First-principles data

r²SCAN run on rhombohedral double perovskite TaBiBa₂O₆, at 6 gigapascals finished: calculated band gap = 2.77 eV; vs measured: TaBiBa2O6 (R-3): band gap = 3.2 eV (film, 40 nm, optical absorption)
revPBE+D3 run on silver pyrovanadate (Ag₄V₂O₇) (Pbca, no. 61) finished: calculated band gap = 1.29 eV
HSE06 run on Mn3N (P6322), +1.6% biaxial strain in the (10-10) plane finished: calculated band gap = 0.00 eV
HSE06 run on AgSeCl₅ (C2/c, no. 15) finished: calculated band gap = 2.60 eV
HSE06 run on Au-Cu-In compound Au₂Cu₃In (P6̄m2, no. 187) finished: calculated band gap = 0.00 eV
MS1 run on Ca-Pt-Al compound CaPtAl (P6̄2m, no. 189), (101̄0) face, thickness t = 17.8 Å finished: calculated band gap = 0.00 eV
HSE06 run on antifluorite rubidium monoxide finished: calculated band gap = 2.68 eV
HSE06 run on cesium rubidium zinc telluride CsRbZnTe (I4̄m2, no. 119) finished: calculated band gap = 2.38 eV
PBEsol run on RbCrVCl6, (11-20) film, about 9 Å thick (remark: doubtful: the gap is so narrow that the bands may be crossed or inverted) finished: calculated band gap = 0.10 eV
HSE06 run on sodium rhodium titanium sulfide Na₃RhTi₂S₆ (C2/m, no. 12) finished: calculated band gap = 0.97 eV
HSE06 run on FeIn2S4 (P-3m1) finished: calculated band gap = 1.60 eV; vs measured: FeIn2S4 (alloy, Fd-3m): band gap = 1.45 eV (80 K, optical transmission)
HSE06 run on VRb₂Br₄Cl₂ (I4/mmm, no. 139) finished: calculated band gap = 1.75 eV
HSE06 run on uranium copper silicide UCu₂Si₂ (I4/mmm, no. 139) finished: calculated band gap = 0.00 eV; vs measured: band gap = 0 eV (a metal, no gap)
HSE06 run on Nd2AlTiO5N (P21/m) (remark: 4f levels left out) finished: calculated band gap = 3.09 eV
HSE06 run on Ho4RuBr5 (P42/nnm) (remark: 4f levels left out) finished: calculated band gap = 0.75 eV
r²SCAN+rVV10 run on Tl2Ag2NpSe4 (C2/m) finished: calculated band gap = 0.77 eV